Ag7Se3F (Cm, monoclinic) by r2SCAN -> average Ag Bader charge 0.35 e, average Se Bader charge -0.57 e, average F Bader charge -0.77 e
silver yttrium molybdate (C2/m, monoclinic) by r2SCAN -> single-crystal elastic constant C44 15.5 GPa, single-crystal elastic constant C55 55.9 GPa, single-crystal elastic constant C66 43.4 GPa, single-crystal elastic constant C15 12.0 GPa, single-crystal elastic constant C25 7.6 GPa, single-crystal elastic constant C35 5.8 GPa
Ti2PN (Pbam) by r²SCAN+rVV10 -> formation energy -1.53 eV atom⁻¹
CsScMnI6 (P312, trigonal), biaxially strained by +1.5% in the (0001) plane by PBEsol+DMFT -> computed bandgap 2.08 eV
SrRuO3 (R-3c) by r2SCAN -> volume 12.1 Å3/atom; vs lab value: SrRuO3 (Pnma): volume = 12.08 Å³/atom (diffraction)
Sr2Ca2P2O (I4/mmm, tetragonal) by r2SCAN -> electron effective mass in the ab plane 0.23 mₑ, electron effective mass along c 1.0 mₑ
In2AlP2As (P3m1) by N12 -> softest optical mode frequency at q = 0 (negative if unstable) 52.15 cm^-1
InGa3N4 (Amm2), +1% biaxial strain in the (001) plane by GFN1-xTB (tight binding) -> strain energy 1.144 meV/atom, avg. in-plane stress (+ = tension) 1.282 GPa
Ta5Nb (Cmmm, orthorhombic) by PBEsol -> softest optical mode frequency at q = 0 (negative if unstable) 81.90 cm^-1
GeW2S6 (C2, monoclinic) by r²SCAN+rVV10 -> energy above the lowest-energy combination of other phases 8 meV/atom, cohesive energy per atom 5.10 eV atom⁻¹
Ba2Sc2O5 (P4/mmm, tetragonal) by MACE-MPA-0 (machine-learned potential) -> single-crystal elastic constant C44 50.97 GPa, Poisson's ratio (Hill) 0.319
Al3BC3 (P63cm, hexagonal), N incorporated on the C sublattice, 6c site (0.33, 0, 0.02), most favorable growth conditions for this defect by r²SCAN with HSE06 band edges -> formation energy with the Fermi level at midgap 0.55 eV
AgCdGaTe3 (Cm, monoclinic), at 300 kelvin by r²SCAN+rVV10 -> median mean free path of heat carriers 53 nm, median group velocity vg of the heat carriers 1.6 km/s, median lifetime of the phonons responsible for heat conduction 24 ps
Pt8In2P (P4/mmm) by r2SCAN -> average Pt Bader charge -0.33 e, average In Bader charge 1.16 e, average P Bader charge 0.32 e
zinc-blende silicon carbide, Ru incorporated on the Si sublattice by r²SCAN with HSE06 band edges -> zero-phonon line for electron capture in charge state +1 1.19 eV, lattice relaxation energy for electron capture by the +1 charge state 0.24 eV, mean phonon energy of the q → q − 1 electron-capture transition with q = +1 86 meV, lower-bound Huang-Rhys factor for capture of an electron by the defect with charge +1 2.8, classical barrier height Eb for radiationless electron capture at defect charge +1 0.96 eV, peak emission energy Eem for electron capture at charge +1 (if radiative) 0.96 eV
Rb4U3Se10 (I4/mmm, tetragonal) by r²SCAN+rVV10 -> formation energy -1.38 eV atom⁻¹